Computed values

With r2SCAN+rVV10 with HSE06 band edges, we obtain for P63mc AlN(10-10) on Fm-3m CaTe(100) a valence band offset Ev(AlN) − Ev(CaTe) of -1.66 eV and a conduction band offset Ec(AlN) − Ec(CaTe) of 1.96 eV. With HSE06 + spin-orbit coupling, we obtain for electrons in AuO (C2/c) a thermoelectric power at 900 K and a carrier density of 1e+18 cm⁻³ of 20 μV K⁻¹, a thermoelectric power at 900 K and a carrier density of 1e+19 cm⁻³ of 15 μV K⁻¹, a thermoelectric power at 900 K and a carrier density of 1e+20 cm⁻³ of -30 μV K⁻¹ and a thermoelectric power at 900 K and a carrier density of 1e+21 cm⁻³ of -112 μV K⁻¹. Calculations on Sr2Bi2O2S3 (C2/m) with r2SCAN+rVV10 yield a mean atomic volume of 22.4 Å3/atom. With r²SCAN, we obtain for Sc5Ni2Bi (I4/mcm) a mean atomic volume of 20.7 Å3/atom. Calculations on substitutional F on the S site in Mg6Se5S (C2/m) with DD-RSH-CAM yield a charge-state transition level (+1/0) referenced to the VBM of 3.22 eV, a charge-state transition level (+1/0) under the CBM of 0.01 eV, a charge-state transition level (0/-1) referenced to the VBM of 3.23 eV and a charge-state transition level (0/-1) under the CBM of 0.00 eV. Calculations on Hf5Sn2C3 (R-3m) with r²SCAN yield a mean Bader charge on hafnium atoms of 1.73 e, a mean Bader charge on tin atoms of -0.99 e and a mean Bader charge on carbon atoms of -2.22 e. With r2SCAN + spin-orbit coupling, we obtain for Hg3ZrS2F6 (P-3m1) a valence-band spin splitting Δv of 0.00 meV, a valence-band linear Rashba/Dresselhaus spin-splitting coefficient of 0.00 eV Å, a conduction-band spin splitting of 0.00 meV and a coefficient α of the linear-in-k spin splitting in the conduction band of 0.00 eV Å. As measured, ZnO (wurtzite, P63mc) has an electronic permittivity of 3.7 (298 K). As measured, ZnO (zincite, P63mc) has a refractive index of 2.013 (at 589 nm) and a size of the birefringence of 0.016 (at 589 nm, uniaxial positive). Calculations on rock salt zinc monoxide (Fm-3m) with GGA-PBEsol yield an orientationally averaged electronic relative permittivity εr,∞ of 5.420, a directionally averaged long-wavelength refractive index of 2.328 and a refractive index difference ne − no of 0.000. With HSE03, we obtain for Ni3AgCu4 (Pmm2) an electronic DOS in a window of about ±0.4 eV centered on the Fermi energy of 0.298 states/eV per atom, a degree of spin polarisation around EF of -17.20 % and a highest spin moment of any atom of 0.987 Bohr magnetons. With r2SCAN+rVV10, we obtain for Cs2Cu2USe4 (C2/m) a Bader volume averaged over Cs sites of 35.7 Å^3, a Bader volume averaged over Cu sites of 14.4 Å^3, a Bader volume averaged over U sites of 20.6 Å^3 and a Bader volume averaged over Se sites of 31.6 Å^3. With r2SCAN+U, we obtain for CuFeHf2O6 (Pc) a ρ_calc of 7.94 g/cm^3, an energy above the convex hull of competing phases of 74 meV atom⁻¹ and an electronic DOS g(EF) of 0.07 per eV per atom. With r2SCAN+U, we obtain for Sm2MnTiO6 (P21/c) (at 600 K) a median MFP of heat-carrying phonons of 20 nm, a median vg (heat carriers) of 3.0 km s⁻¹ and a median phonon scattering time for heat-carrying modes of 5.5 ps. Experimentally, PbSnO3 (Fd-3m) at ambient pressure has a band gap of 2.8 eV (powder, UV-vis diffuse reflectance). Calculations on lead metastannate (R-3) (at 10 GPa) with GW (G0W0 from r2SCAN) yield a theoretical Eg (direct) of 4.198 eV. Calculations on holes in TiP2S6 (Fdd2) with r2SCAN + spin-orbit coupling yield a peak τ-scaled power factor σS²/τ at 300 K of 13 ×10¹⁰ W/(m K² s), a peak τ-scaled power factor σS²/τ at 600 K of 19 ×10¹⁰ W/(m K² s) and a peak τ-scaled power factor σS²/τ at 900 K of 20 ×10¹⁰ W/(m K² s). Calculations on Ba2Zr6O13 (C2/m) with r²SCAN yield a theoretical energy band gap of 0.00 eV. Calculations on MgCd4Te5 (R3m) with r2SCAN+rVV10 yield a dNN(Mg–Te) of 2.79 Å and a dNN(Cd–Te) of 2.82 Å. With MACE-MPA-0 (machine-learned potential), we obtain for Co3Ga2Ge (Cmmm) (remark: without LO-TO splitting) a highest phonon wavenumber at q = 0 (without LO–TO splitting) of 243 1/cm. Calculations on Ca4RuO6 (R-3c) with r²SCAN yield a maximum local moment m_max of 1.14 Bohr magnetons, a spontaneous magnetization of 0.00 T and an energy by which FM order is favored over the best competing order of -13 meV per magnetic atom. Calculations on BaSr3S4 (Cmmm) with r2SCAN + spin-orbit coupling yield a valence-band spin-orbit splitting ΔSO of 0.12 eV, a valence-band spin splitting Δv of 0.00 meV, a valence-band linear Rashba/Dresselhaus spin-splitting coefficient of 0.00 eV Å, a conduction-band spin splitting of 0.00 meV and a coefficient α of the linear-in-k spin splitting in the conduction band of 0.00 eV Å. With HSE06 with r2SCAN's spin-orbit shift, we obtain for a W0.5Mo0.5Te2/MoTeS van der Waals heterostructure a theoretical bandgap of MoTeS of 1.490 eV and a theoretical bandgap of W0.5Mo0.5Te2 of 1.286 eV. With vdW-DF3-opt2, we obtain for TlAsF4 (C2) a mean atomic volume of 18.7 Å3/atom. Calculations on Pd2Al (C2/m) with GGA-PBEsol yield a frequency of the lowest Γ-point optical mode (negative values denote imaginary frequencies) of 84.60 1/cm. Calculations on V2Ni3Ir4 (C2/m) with r²SCAN yield a spontaneous magnetization of 0.14 T and an electron spin polarisation at εF of -19 %. With HSE06 + spin-orbit coupling, we obtain for holes in Ba3(AsO4)2 (R-3m) a thermoelectric power at 600 K and a carrier density of 1e+18 cm⁻³ of 800 μV K⁻¹, a thermoelectric power at 600 K and a carrier density of 1e+19 cm⁻³ of 602 μV K⁻¹, a thermoelectric power at 600 K and a carrier density of 1e+20 cm⁻³ of 404 μV K⁻¹ and a thermoelectric power at 600 K and a carrier density of 1e+21 cm⁻³ of 211 μV K⁻¹. Calculations on Ni4GeSi3 (P4mm) with r²SCAN (remark: without LO-TO splitting) yield a highest phonon wavenumber at q = 0 (without LO–TO splitting) of 393 1/cm. Calculations on Sc4ZrCo (C2/m) with r²SCAN yield a spontaneous magnetization of 0.012 T and an electron spin polarisation at εF of 38 %. With r²SCAN, we obtain for Ba3Zn3In8 (Immm) an ε″ (interband, 0.5 eV) of 87, an ε″ (interband, 0.75 eV) of 64, an ε″ (interband, 1 eV) of 44, an ε″ (interband, 1.25 eV) of 36, an ε″ (interband, 1.5 eV) of 31 and an ε″ (interband, 2 eV) of 25. Calculations on CaAu2SnSe4 (I222) with r2SCAN+rVV10 yield an electron effective mass m* of 0.46 m0. With LDA+SOC, we obtain for Sc2TaNbGe2 (P-4m2) an electronic DOS in a window of about ±0.2 eV centered on the Fermi energy of 0.997 states/eV per atom. Calculations on Ag4TiSe4 (I-42m) with r2SCAN + spin-orbit coupling (remark: The undoped crystal's own electrons and holes change the coefficient by 10 μV/K or more up to 10¹⁸ per cm³ at 900 K, and the second set's often at heavier doping and lower temperature too. Those values hang on the gap, and on giving electrons and holes the same relaxation time. r2SCAN usually makes a gap too narrow) yield an intrinsic charge-carrier density (ni, 600 K) of 1.1e+15 cm^-3 and an intrinsic charge-carrier density (ni, 900 K) of 1.5e+17 cm^-3. With r²SCAN, we obtain for the (010) surface of chromium diantimonide (Pnnm) (Sb-terminated, with Cr beneath) an on-site magnetic moment μ of the outermost Cr atoms of 3.54 Bohr magnetons. With r²SCAN, we obtain for Hg2(HF2)F3 (Cmcm) an energy offset between the first and second valence bands of 0.07 eV.